DFT results

We ran WC on BeZnS2 (P3m1) and found that its lowest zone-center optical phonon frequency (negative if imaginary) is 108.1 1/cm.
Experiment gives Pa2O5 (cubic fluorite-related, Fm-3m) a density of 11.14 g/cm³. When Pa2O5 (R-3m) is calculated with r2SCAN meta-GGA, the density is 11.27 g/cm^3 and the cohesive energy E_c is 7.47 eV atom⁻¹.
We ran r2SCAN meta-GGA on orthorhombic SrPdZn (Pnma, No. 62) and found that its total solar absorptance of a smooth, flat surface is 39 %, its plasmonic quality factor −ε_1/ε_2 at 250 nm is 0.38, its power reflection coefficient at 250 nm is 35 %, its T_vis (daylight, 10 nm thick film) is 31 % and its reflectivity difference ΔR between polarisations at λ = 250 nm is 8 points.
When orthorhombic FeRhO4 (Cmmm, No. 65) is calculated with r2SCAN meta-GGA, the highest magnetic moment on any atom is 1.55 μB, the saturation magnetisation μ_0M_s is 0.00 T, the absolute value of the spin polarization at E_F is 0.0 % and the min(E_non-FM) − E_FM is -126 meV per magnetic atom.
When a sheet of SnSSe (P3m1) (2 layers) is calculated with MACE-MPA-0+D3(BJ) (machine-learned potential), the cleavage energy E_cl is 0.37 J m⁻².
Experimentally, Ba3GaS4Cl (Pnma) has a volume of 27.44 Å³/atom (153 K, diffraction). When Ba3GaS4Cl (I4/mcm) is calculated with r2SCAN+rVV10, the volume per atom is 26.6 Å3/atom.
When hexagonal Ba3InB9O18 (P63/m, No. 176) is calculated with r2SCAN+rVV10, the volume per atom is 11.6 Å3/atom.
We ran DFT (PBE) on cubic LiPt2Ga (Fm-3m, No. 225) and found that its density is 13.94 g/cm^3, its ΔE vs. competing phases is -90 meV per atom, its cohesive energy E_c is 4.54 eV atom⁻¹ and its density of states at the Fermi level is 0.55 per eV per atom.
When monoclinic TlMn2Cl6 (Pc, No. 7) is calculated with r2SCAN meta-GGA, the E_form is -1.37 eV atom⁻¹.
When gamma-TiCu (P4/nmm, No. 129) ((001) in-plane biaxial strain of +1%) is calculated with EAM (force field), the strain-induced change in total energy is 0.689 meV per atom and the mean in-plane stress σ_∥ (positive = tensile) is 0.740 GPa.
When half-Heusler ZrIrSb is calculated with r2SCAN meta-GGA, the density is 10.61 g/cm^3, the ΔE vs. competing phases is -350 meV per atom and the cohesive energy E_c is 6.23 eV atom⁻¹.
When tetragonal ordered Rb0.5K1.5O (P42/mcm, No. 132) is calculated with DD-r2SCANH with spin-orbit coupling, the E_g^dir − E_g (DD-r2SCANH) is 0.00 eV.
When YScAlN3 (P3m1) is calculated with DFT-LDA (remark: doubtful: the gap is so narrow that the bands may be inverted), the CBM effective mass is 0.27 m_0.
We ran optB88-vdW on tetragonal Cs2SnBr4Cl2 (I4/mmm, No. 139) (remark: doubtful) and found that its hole conductivity effective mass (directional harmonic mean) is 1.094 m_0.
When Bi2HgSe4 (C2/m) is calculated with r2SCAN+rVV10, the volume per atom is 30.4 Å3/atom.
When a sheet of InGaSSe (R3m) (3 layers) is calculated with PBE+D3(BJ), the cleavage energy E_cl is 0.33 J m⁻².
When CsGaSe2-mC16 is calculated with DD-r2SCANH with spin-orbit coupling, the computed energy gap is 4.41 eV.
When rhombohedral AgCrSe2 (R3m, No. 160) is calculated with r2SCAN meta-GGA, the maximum eigenvalue of the hole effective-mass tensor is 1.22 m_0, the energy separation between the highest and second-highest valence bands at the VBM k-point is 0.00 eV, the closest approach in energy of the next band to the lowest conduction band in the vicinity of the CBM is 0.81 eV and the minimum VB1–VB2 splitting over states near the VBM is 0.00 eV.
When hexagonal RuIr (P-6m2, No. 187) (fixed LiIr cell) is calculated with DFT (PBEsol), the DOS within ~0.2 eV of E_F is 0.876 states/eV per atom.
When monoclinic Co3(SeO4)(OH)5 (Cm, No. 8) is calculated with r2SCAN+U, the E_form is -1.12 eV atom⁻¹.
We ran DFT (PBEsol) on B1 ScSb (at p = 3 GPa) and found that its λ is 0.116 and its average distance an electron travels between collisions at 300 K is 26.65 nm.
We ran phonons alone in PBEsol, at 300 K on tetragonal Pt2BeZn (P4/mmm, No. 123) and found that its electron λ_mfp(300 K) is 29.8 nm.
We ran r2SCAN meta-GGA on K2NiF4-type Ba2SnO4 (at p = 4.5 GPa) and found that its hole conductivity effective mass (directional harmonic mean) is 1.572 m_0.
We ran r2SCAN meta-GGA on triclinic NaFe2O3 (P-1, No. 2) and found that its highest magnetic moment on any atom is 3.55 μB, its saturation magnetisation μ_0M_s is 0.00 T and its min(E_non-FM) − E_FM is -56 meV per magnetic atom.